Simulation summary

tetragonal Zn2GeSe4 (I-42m) | GW (G0W0 from r2SCAN) | theoretical lowest direct bandgap 2.87 eV | quasiparticle renormalization factor Z at the VBM 0.77 | renormalisation factor Z at the conduction-band minimum 0.79 | bandgap calculated with spin–orbit coupling (SOC) 2.76 eV | theoretical direct band gap with SOC 2.76 eV
tetragonal EuCaRb2P2 (P-4m2) | HSE06 | theoretical lowest direct bandgap 1.57 eV
orthorhombic IrTi (Cmmm), (001)-plane biaxial strain: -1.5% | PBEsol | frequency of the lowest Γ-point optical mode (negative values denote imaginary frequencies) 105.8 cm-1
monoclinic AlNi2Sc8 (C2/m) | r2SCAN | free-carrier plasma frequency 1.74 eV | root-mean-square Fermi velocity 1.71 ×10⁵ m/s | bulk resistivity × electron mean free path 29.9 ×10⁻¹⁶ Ω m² | smallest principal plasma frequency 1.03 eV | Drude plasma energy (maximum over directions) 2.60 eV | ρ0λ along the best axis 14.5 ×10⁻¹⁶ Ω m²
monoclinic ScYCs2Te4 (P2/m) | r2SCAN shifted to the HSE06 gap+SOC | long-wavelength index of refraction 2.55 | optical permittivity ε_opt 6.52 | index of refraction at 589 nm 3.08 | optical birefringence (λ → ∞) 0.149 | double refraction for 589 nm light 0.477 | threshold energy for direct absorption of 1 per micrometer 2.09 eV
monoclinic CuMg2Sr2 (C2/c) | r2SCAN | ρ × λ (worst axis) 27.6 ×10⁻¹⁶ Ω m²
tetragonal TaCu2AgSe4 (P-42m), electrons | HSE06+SOC | Seebeck coefficient S at T = 600 K and doping concentration 1e+18 cm⁻³ -651 μV/K | Seebeck coefficient S at T = 600 K and doping concentration 1e+19 cm⁻³ -454 μV/K | Seebeck coefficient S at T = 600 K and doping concentration 1e+20 cm⁻³ -267 μV/K | Seebeck coefficient S at T = 600 K and doping concentration 1e+21 cm⁻³ -115 μV/K
monoclinic gallium sesquioxide, Ti-on-Ga substitution adjacent to a missing Ga atom | HSE06 (remark: shallow levels aren't counted) | maximum stable defect charge q 1 e | lowest charge at which the defect is stable -2 e
hexagonal PtBaTe (P63/mmc), neutral interstitial O atom, supercell of 24 atoms | mBJ (remark: doubtful) | M_tot per cell 0.226 μB | largest on-site spin moment 0.028 μB
orthorhombic gallium monosulfide (Cmcm) | HSE06+D3(BJ) (remark: doubtful) | conduction-band effective mass 0.53 m0
Ca2PdAg3 (Cm) | r2SCAN | ρ × λ (worst axis) 23.0 ×10⁻¹⁶ Ω m²
hexagonal Zn3YSb3 (P63/mmc) | r2SCAN+rVV10 | E_hull 45 meV per atom | cohesive energy (E_coh) 2.93 eV/atom | density 5.97 g cm⁻³ | energy of formation including the spin-orbit interaction -0.389 eV/atom
orthorhombic nickelous sulfate (Pmn21) | r2SCAN+U | max. phonon frequency 1313 cm-1 | highest zone-centre LO frequency 1308 cm-1 | average phonon frequency ⟨ω⟩ 503 cm-1 | Debye temp. (from avg. phonon frequency) 965 K | largest phonon band gap 265 cm-1 | vibrational energy at 0 K 93.6 meV per atom
trigonal potassium chlorostannate (P-3m1) | PBEsol | cell volume per atom 28.4 Å³/atom [measured: K2SnCl6 (P4/mnc): volume 27.61 Å³/atom (diffraction)]
amorphous Ni83P11Zr6 | r2SCAN (remark: a learned potential made the glass; some cells are partly ordered) | density 8.46 g cm⁻³
Ba2InGaO5 (Imma), K on Ba's site, in the growth that favours it most | r2SCAN with HSE06 band edges (remark: further charges may be stable) | energy of defect formation with the Fermi level at the gap centre 0.29 eV
trigonal MoWCrO6 (P-31c) | HSE06 | theoretical band gap 1.74 eV
F-43m AlP(110) on P-4m2 Si3Ge(112) [diamond structure (110)] | r2SCAN+rVV10 (remark: not checked against measurements) | valence band lineup (film measured from the substrate) -1.31 eV | conduction band lineup (film measured from the substrate) 0.12 eV
orthorhombic BaP10 (Cmc21) | HSE06 | theoretical band gap 1.94 eV
trigonal CuNi3Sr2Ge2 (P3m1) | r2SCAN | enthalpy of formation -0.39 eV/atom
tetragonal Ba4PBiO (I4mm), (100) face, d_slab = 12.8 Å | LDA (remark: doubtful: it includes the strain energy of another functional's geometry) | E_surf 0.73 J/m^2
tetragonal Cu4BaSbAs2 (P4/mmm) | r2SCAN | 5p orbital population per Ba atom (occupied states) 6.0 | occupied Ba 5p band centre relative to EF -13.66 eV | 3d orbital population per Cu atom (occupied states) 9.7 | occupied Cu 3d band centre relative to EF -3.08 eV | 5s orbital population per Sb atom (occupied states) 1.7 | occupied Sb 5s band centre relative to EF -9.82 eV
tetragonal MgK2H4 (I4/mmm) | r2SCAN | electron effective mass in the ab plane 0.47 m0 | me* along c 0.52 m0
monoclinic Ga7BN8 (Cm) | r2SCAN | thermal-expansion term (dE_g/dT)_TE at 300 K -0.08 meV/K | lattice expansion contribution to the zero-point renormalization of the band gap -50 meV | thermal expansion contribution to the band gap renormalization at 300 K (including zero-point expansion) -60 meV
triclinic C13H9IN2O6 (P-1) | r2SCAN+rVV10 shifted to the HSE06 gap | threshold energy for direct absorption of 1 per micrometer 3.74 eV | theoretical onset energy in excess of the band gap Eg 0.66 eV | threshold energy for direct absorption of 10 per micrometer 3.93 eV | direct optical absorption coefficient α at λ = 589 nm 0.00 per μm | ideal solar cell efficiency for a 0.5 μm thick absorber with direct absorption only 1.4 %
AgPtTe4 (P2/m) | r2SCAN+rVV10 | bulk modulus K 50 GPa
tetragonal InNi2Sc2 (P4/mbm), (100) face, d_slab = 3.5 Å | r2SCAN | E_surf 1.53 J/m^2
HfTeS4 (C2/m) | r2SCAN+rVV10 | hole effective mass mh* at 3° from [001] 0.16 m0 | hole effective mass along the b axis 0.43 m0 | valence-band hole effective mass at an angle of 3° to the reciprocal axis a* 0.91 m0
Cm3Os2O10 (P-1) | r2SCAN | cell volume per atom 12.6 Å³/atom
monoclinic Ga4Au2Sc3 (C2/m), (001) face, top layer Ga, then Sc | r2SCAN | direction-averaged surface stress (tensile positive) 2.0 N/m
orthorhombic Al3InLa (Imma) | r2SCAN | elastic tensor component C44 43.0 GPa | elastic tensor component C55 38.1 GPa | elastic tensor component C66 57.4 GPa
monoclinic PdGeTe4 (P2/m) | r2SCAN+rVV10 | imaginary part of the interband dielectric function at 0.5 eV 89 | imaginary part of the interband dielectric function at 0.75 eV 78 | imaginary part of the interband dielectric function at 1 eV 82 | imaginary part of the interband dielectric function at 1.25 eV 62 | imaginary part of the interband dielectric function at 1.5 eV 43 | imaginary part of the interband dielectric function at 2 eV 19